First-principles data

r2SCAN+rVV10 run on Eu2SiN3 in Cmce (remark: the magnetic order is undecided) finished: largest atomic moment = 6.45 μB, magnetisation = 1.83 T, size of the spin polarisation at Fermi level = 100 %
DFT-r2SCAN run on Ti2FeSi2 in C2/m finished: largest atomic moment = 1.06 μB, magnetisation = 0.00 T, size of the spin polarisation at Fermi level = 0.0 %, lead of parallel spins over the best other order = -19 meV per magnetic atom
DFT-PBE run on PuB in I4/mmm finished: largest atomic moment = 4.21 μB, magnetisation = 0.00 T, size of the spin polarisation at Fermi level = 0.0 %, lead of parallel spins over the best other order = -135 meV per magnetic atom
DFT-r2SCAN run on LuNi2 in Imma finished: largest atomic moment = 0.30 μB, magnetisation = 0.12 T, size of the spin polarisation at Fermi level = 33 %, lead of parallel spins over the best other order = 5 meV per magnetic atom
DFT-r2SCAN run on Ca2MnVO6 in P21/c finished: largest atomic moment = 2.25 μB, magnetisation = 0.22 T, size of the spin polarisation at Fermi level = 100 %
DFT-r2SCAN run on Sc3CoNi2Bi3 in Imm2 finished: largest atomic moment = 0.96 μB, magnetisation = 0.00 T, size of the spin polarisation at Fermi level = 0.0 %, lead of parallel spins over the best other order = -4 meV per magnetic atom
DFT-r2SCAN run on LiTlCoS2 in P21/c finished: largest atomic moment = 2.22 μB, magnetisation = 0.00 T, lead of parallel spins over the best other order = -117 meV per magnetic atom
DFT-r2SCAN run on KFe2S3 in Cmcm finished: largest atomic moment = 3.07 μB, magnetisation = 0.00 T
DFT-r2SCAN run on CsKMn3S4 in C2/m finished: largest atomic moment = 4.10 μB, magnetisation = 0.00 T, lead of parallel spins over the best other order = -288 meV per magnetic atom
r2SCAN+U run on NaMgFeF6 in R3 finished: largest atomic moment = 4.10 μB, magnetisation = 0.00 T, lead of parallel spins over the best other order = -2 meV per magnetic atom
DFT-r2SCAN run on Hf5Al3 in P63/mcm (remark: the magnetic order is undecided) finished: largest atomic moment = 0.11 μB, magnetisation = 0.04 T, size of the spin polarisation at Fermi level = 4 %, lead of parallel spins over the best other order = 2 meV per magnetic atom
r2SCAN+rVV10 run on ScRh3B2 in P6/mmm (remark: the magnetic order is undecided) finished: largest atomic moment = 0.23 μB, magnetisation = 0.00 T, size of the spin polarisation at Fermi level = 0.0 %, lead of parallel spins over the best other order = -1 meV per magnetic atom
DFT-r2SCAN run on Mn6GeSbO12 in R3 (remark: the magnetic order is undecided) finished: largest atomic moment = 4.08 μB, magnetisation = 0.38 T, size of the spin polarisation at Fermi level = 100 %, lead of parallel spins over the best other order = -44 meV per magnetic atom
DFT-r2SCAN run on Ba2CuO2(CO3) in I-42m finished: largest atomic moment = 0.50 μB, magnetisation = 0.00 T
r2SCANh run on CsRu(PO4)2 in P-3 finished: largest atomic moment = 1.57 μB, magnetisation = 0.00 T, lead of parallel spins over the best other order = -23 meV per magnetic atom
r2SCAN+rVV10 run on V3Te4 in C2/m (remark: the magnetic order is undecided) finished: largest atomic moment = 2.15 μB, magnetisation = 0.00 T, size of the spin polarisation at Fermi level = 0.0 %, lead of parallel spins over the best other order = -3 meV per magnetic atom
r2SCAN+U run on SrCoSi2O6 in C2/c finished: largest atomic moment = 2.64 μB, magnetisation = 0.00 T, lead of parallel spins over the best other order = -2 meV per magnetic atom
r2SCAN+rVV10 run on Hg3Mn2Te2Cl6 in P-3m1 finished: largest atomic moment = 4.43 μB, magnetisation = 0.00 T, lead of parallel spins over the best other order = -30 meV per magnetic atom
r2SCAN+U run on NaLaMn2O6 in R32 finished: largest atomic moment = 2.51 μB, magnetisation = 0.00 T, lead of parallel spins over the best other order = -43 meV per magnetic atom
DFT-r2SCAN run on Ca3TlAs in Cmcm (remark: the magnetic order is undecided) finished: largest atomic moment = 0.19 μB, magnetisation = 0.07 T, size of the spin polarisation at Fermi level = 43 %, lead of parallel spins over the best other order = 0.5 meV per magnetic atom
r2SCAN+U run on K7Co8O16 in P4mm (remark: the magnetic order is undecided) finished: largest atomic moment = 2.65 μB, magnetisation = 0.01 T, size of the spin polarisation at Fermi level = 8 %
r2SCAN+U+rVV10 run on Mn2O3 in Pbcn finished: largest atomic moment = 3.29 μB, magnetisation = 0.00 T, lead of parallel spins over the best other order = -13.1 meV per magnetic atom [experiment: Mn2O3 (Pbca): ordered moment = 4.2 μB (for Mn, 2 K, neutron powder diffraction)]
r2SCAN+U run on Sm2MnSbO7 in Imma (remark: 4f moments left out; the magnetic order is undecided) finished: largest atomic moment = 3.45 μB, magnetisation = 0.00 T, lead of parallel spins over the best other order = -1 meV per magnetic atom
DFT-r2SCAN run on EuSiF6 in P-31c (remark: the magnetic order is undecided) finished: largest atomic moment = 6.78 μB, magnetisation = 0.70 T, lead of parallel spins over the best other order = 0.0 meV per magnetic atom